Calculated properties

monoclinic BaReO3Cl3 in P2_1
functional: r²SCAN
computed smallest direct gap: 2.87 eV

rhombohedral PbLaMgOsO6 in R3
functional: r²SCAN
largest atomic magnetic moment: 1.31 μ_B
μ_0M_s: 0.00 T
energy by which FM order is favored over the best competing order: -30.4 meV per magnetic atom

rocksalt NaF in Fm-3m, -2% strain applied along the [110] axis
functional: PBEsol
volumetric mass density: 2.833 g/cm3
average distance from each atom to its closest neighbor: 2.303 Å
min. F–1NN distance: 2.303 Å
largest F–ligand distance in the first coordination shell: 2.322 Å
mean transverse normal strain: 0.521 %
expt.: unstrained NaF (villiaumite, cubic, Fm-3m): density = 2.79 g/cm³

tetragonal TiMo2 in I4/mmm
functional: PBEsol
remark: without LO-TO splitting
top zone-centre optical mode: 263 1/cm

monoclinic Pt3PdGe2Si2 in Pm, Al substitutional on Ge (Al(Ge)) (next to 2 Ge, 2 Pd and 4 Pt), 12.5% Al doping
functional: PBEsol
electronic DOS in a window of about ±0.4 eV centered on the Fermi energy: 0.263 states/eV per atom

4H-SiC, doped with 10^18.9 cm⁻³ Al, grown at 2000 °C with anion share 1 and 10^−1 bar of hydrogen, annealed at 1200 °C
functional: VASP (PBEsol with hybrid band edges)
remark: hydrogen from H2 or its compound with the anion, whichever gives it the lower chemical potential
log₁₀ of the hole density in cm⁻³: 16.56
acceptor level measured from the valence-band edge: 0.354 eV
log₁₀(compensating charge density/cm⁻³): 15.14
log10 dopant solubility [cm^-3]: 20.11
chemical potential excess over saturation: -0.937 eV

L12 LaPd3 in Pm-3m
functional: r2SCAN+rVV10
E_form: -0.8 eV atom⁻¹

Ca2HgTh3N4 in R-3m
functional: r²SCAN
E_form: -1.4 eV atom⁻¹

monoclinic Ta3SbS10 in Pm
functional: PBE
remark: doubtful: the gap is so narrow that the bands may be inverted
reciprocal of the direction-averaged inverse hole effective mass: 0.871 m_e

tetragonal Ce2GdTh6 in I4mm
functional: r²SCAN
B0: 39 GPa

orthorhombic LiNdTi2O6 in Pmc2_1
functional: PBEsol
remark: without LO-TO splitting
top zone-centre optical mode: 801 1/cm

Hf2TaC3 in P-3m1
functional: PBEsol
electronic DOS in a window of about ±0.2 eV centered on the Fermi energy: 0.233 states/eV per atom
isotropically averaged Drude plasma energy: 5.215 eV
ħω_p,ab: 5.214 eV
unscreened plasma frequency along c: 5.218 eV
ρ × λ (directional average): 13.28 10⁻¹⁶ Ω m²
basal-plane ρλ: 13.26 10⁻¹⁶ Ω m²

cubic Cs2RbYI6 in Fm-3m
functional: r²SCAN
atomic volume: 54 Å³ per atom

rhombohedral Sb2O3 in R-3m
functional: PBE
volumetric mass density: 4.63 g/cm3
signed distance to the hull of all other phases (positive above): 15 meV/atom
cohesive energy of the solid: 4.22 eV atom⁻¹
expt.: Sb2O3 (orthorhombic (valentinite), Pccn): density = 5.67 g/cm³ (298 K); Sb2O3 (phase not stated): cohesive energy = 4.0547 eV per atom (0 K)

tetragonal KAuSn2Sb in I4mm
functional: PBE
E_form: -0.3 eV atom⁻¹

monoclinic AlBS3 in C2/c
functional: HSEsol
net spin moment: 0.0 μB/atom

NbPt in P63/mmc
functional: PBEsol
atomic volume: 19 Å³ per atom

hexagonal VNb2CN2 in P-6m2
functional: PBEsol
ρ × λ parallel to the c axis: 57.97 10⁻¹⁶ Ω m²
Hill-averaged Poisson ratio: 0.245
polycrystalline P-wave velocity: 8.740 km/s
transverse elastic wave velocity in the polycrystal: 5.080 km/s
Debye temperature from elastic constants: 775.7 K

tetragonal SnBrF in P4/nmm
functional: r2SCAN+rVV10
min ω_opt(Γ): -80 1/cm
highest Γ-point phonon frequency including LO–TO splitting: 355 1/cm

orthorhombic AlBAs2 in I2_12_12_1, -3% strain along [001], no Poisson relaxation
functional: r²SCAN
reciprocal of the direction-averaged inverse hole effective mass: 0.254 m_e
ΔE vs. the undeformed cell: 7.824 meV/atom
σ (uniaxial, tension positive): -4.648 GPa

HfTaN2 in P-6m2
functional: r²SCAN
lowest ω_opt(Γ) (< 0 if imaginary): 111.5 1/cm
300 K lattice-scattering resistivity in the basal plane: 41.44 μΩ·cm
e-ph resistivity at 300 K (I ∥ c): 18.10 μΩ·cm
EPC constant λ: 0.570
electron mean free path (EMFP) at 300 K: 5.274 nm

monoclinic SiGe in P2_1/m, +1% equibiaxial strain in (001)
functional: MACE-MPA-0 (machine-learned potential)
lowest ω_opt(Γ) (< 0 if imaginary): 91.20 1/cm

CsInCl3 in R-3
functional: r2SCAN+rVV10
atomic volume: 32 Å³ per atom

3C-Ag, -1% equibiaxial strain in (001)
functional: WC
atomic volume: 17 Å³ per atom
expt.: unstrained Ag (Fm-3m): volume = 17.06 Å³/atom (diffraction)